Compound & Symmetry & Case & Theory & Remark & Electronic specific heat coefficient [mJ/(mol K²)] & observed \\
\hline
WCr$_5$ intermetallic & Cmmm, no. 65 & - & PBEsol+DMFT & - & 15.174 & - \\
HfPtNiIn intermetallic & F-43m, no. 216 & (110) surface plane, slab thickness = 6.8 Å & PBEsol+DMFT & - & 6.812 & - \\
cobalt hafnium germanide (Co$_2$HfGe$_2$) & I4/mmm, no. 139 & - & PBEsol+DMFT & - & 10.070 & - \\
CoIn2 & Fddd & - & PBEsol+DMFT & - & 8.724 & - \\
Y2CoAg & P4/mmm & - & PBEsol+DMFT & - & 17.076 & - \\
cobalt palladium silicide (CoPdSi) & P4/nmm, no. 129 & - & PBEsol+DMFT & - & 4.803 & - \\
Ta$_4$Nb$_3$W intermetallic & P4/mmm, no. 123 & - & PBEsol+DMFT & - & 25.104 & - \\
strontium hafnium nickel oxide (Sr$_2$HfNiO$_6$) & P4/mmm, no. 123 & - & PBEsol+DMFT & - & 3.96 & - \\
Co$_2$CuAl$_3$ intermetallic & P4/mmm, no. 123 & - & PBEsol+DMFT & - & 7.374 & - \\
Fe$_3$Ir intermetallic & P6$_3$/mmc, no. 194 & +1.5% equibiaxial strain in (0001) & PBEsol+DMFT & - & 17.508 & - \\
Ti6C3N2 & C2/m & - & PBEsol+DMFT & - & 10.60 & - \\
Pd4Ag3 & I4/mmm & (001) surface, 14.0 Å film & PBEsol+DMFT & - & 8.470 & - \\
MnGa$_4$ intermetallic & Im-3m, no. 229 & biaxially strained by +2% in the (110) plane, cell otherwise fixed & PBEsol+DMFT & not the ground state & 18.980 & MnGa4 (Im-3m): Sommerfeld coefficient 9.15 mJ/(mol K²) (at low temperatures, by relaxation calorimetry, on several crystals glued together) \\
Ba2Mn2Rh2As3P & C2 & at 3 GPa & PBEsol+DMFT & - & 23.80 & - \\
AsCo$_2$LaN & Cmcm, no. 63 & - & PBEsol+DMFT & - & 33.775 & - \\
Hf$_2$Co$_7$ intermetallic & C2/m, no. 12 & - & PBEsol+DMFT & - & 96.39 & - \\
Sr2Ti2O5 & Pmmm & - & PBEsol+DMFT & - & 13.428 & - \\
Y$_3$Co$_3$Sn intermetallic & Cmcm, no. 63 & - & PBEsol+DMFT & - & 29.827 & - \\
Rh$_2$Ni$_3$ intermetallic & Immm, no. 71 & -1% equibiaxial strain in (100) & PBEsol+DMFT & - & 35.135 & - \\
CoGeSi & F-43m, no. 216 & - & PBEsol+DMFT & - & 3.474 & - \\
Cu$_5$MgS$_5$Se & P3m1, no. 156 & -1.5% equibiaxial strain in (0001) & PBEsol+DMFT & - & 19.88 & - \\
hafnium zirconium iron arsenide (Hf$_4$Zr$_2$FeAs$_2$) & Amm2, no. 38 & uniaxial strain ∥ [010]: -1% & PBEsol+DMFT & - & 23.211 & - \\
CdRhPdZn & F-43m & - & PBEsol+DMFT & - & 1.740 & - \\
Ca2CoNi3 & C2/m & +1.2% uniaxial strain along [010] & PBEsol+DMFT & - & 23.244 & - \\